Computed values

r2SCAN with spin–orbit coupling gives Nb3SI4Cl3 (P3m1) a r2SCAN band gap with spin-orbit coupling of 0.94 eV.
r²SCAN predicts that orthorhombic Ca-Au-Zn compound Ca4Au3Zn (Pmm2) has an elastic stiffness constant C11 of 57.3 GPa, an elastic stiffness constant C12 of 39.8 GPa, an elastic stiffness constant C13 of 33.8 GPa, an elastic stiffness constant C22 of 75.9 GPa, an elastic stiffness constant C23 of 40.2 GPa and an elastic stiffness constant C33 of 72.0 GPa.
r²SCAN gives Ta5Ni4P4 (I4/m) a perceptual lightness L* of 76, an a* coordinate in CIELAB color space of 0.00, a yellowness (b*) of 1 and a C* value in CIELAB color space of 1.
r²SCAN predicts that La3ZnO6 (Cmc21) has a shear modulus of 37 GPa and a Young's modulus (Y) of 99 GPa.
r²SCAN predicts that rhombohedral Ba-Ni-Ga compound BaNiGa2 (R-3m) (in the unit cell of BaIrGa2) has an in-plane ρλ product of 10.58 10⁻¹⁶ Ω m² and a c-axis resistivity–mean free path product of 24.61 10⁻¹⁶ Ω m².
r2SCAN+rVV10 predicts that Th3Sb4(110) covered by LaRh2(110) (remark: this method failed a lab check: work of separation) has an interfacial work of separation of 3.18 J m-2.
As measured, BaSnO3 (Pm-3m) has a thermal conductivity of 9.7 W/(m K) (polycrystal, 95% dense, 295 K, from thermal diffusivity and heat capacity). HSE gives cubic barium stannate (Pm-3m) (temperature: 300) a κL along c at 300 K (HSE06, phonon BTE) of 8.01 W m⁻¹ K⁻¹.
EAM (force field) predicts that tetragonal W-Mo-Pt compound WMo2Pt (P4_2/mmc) has a min. optical phonon freq. at Γ (imag. as negative) of 91.92 cm⁻¹.
r²SCAN gives tetragonal Ba-Pd-Zn-In compound Ba2Pd4Zn3In (P-4m2) a number of 5p electrons per barium atom in filled states of 6.0, a centroid of the occupied Ba 5p PDOS (EF = 0) of -13.55 eV, a number of 4d electrons per palladium atom in filled states of 9.6, a centroid of the occupied Pd 4d PDOS (EF = 0) of -2.93 eV, a number of 3d electrons per zinc atom in filled states of 10 and a centroid of the occupied Zn 3d PDOS (EF = 0) of -7.27 eV.
r²SCAN gives TiIrAu (Cmcm) an ε1 at 633 nm of 9.4 and an imaginary relative permittivity (2nk) at 633 nm of 28.
r²SCAN predicts that triclinic Ir-Ag-Sn compound IrAg2Sn8 (P-1) has an avg. Bader charge (Ir) of -1.21 e, an avg. Bader charge (Ag) of -0.27 e and an avg. Bader charge (Sn) of 0.22 e.
r²SCAN gives TiPd8Al2 (C2/m) a worst-axis ρ0λ of 20.1 ×10⁻¹⁶ Ω m².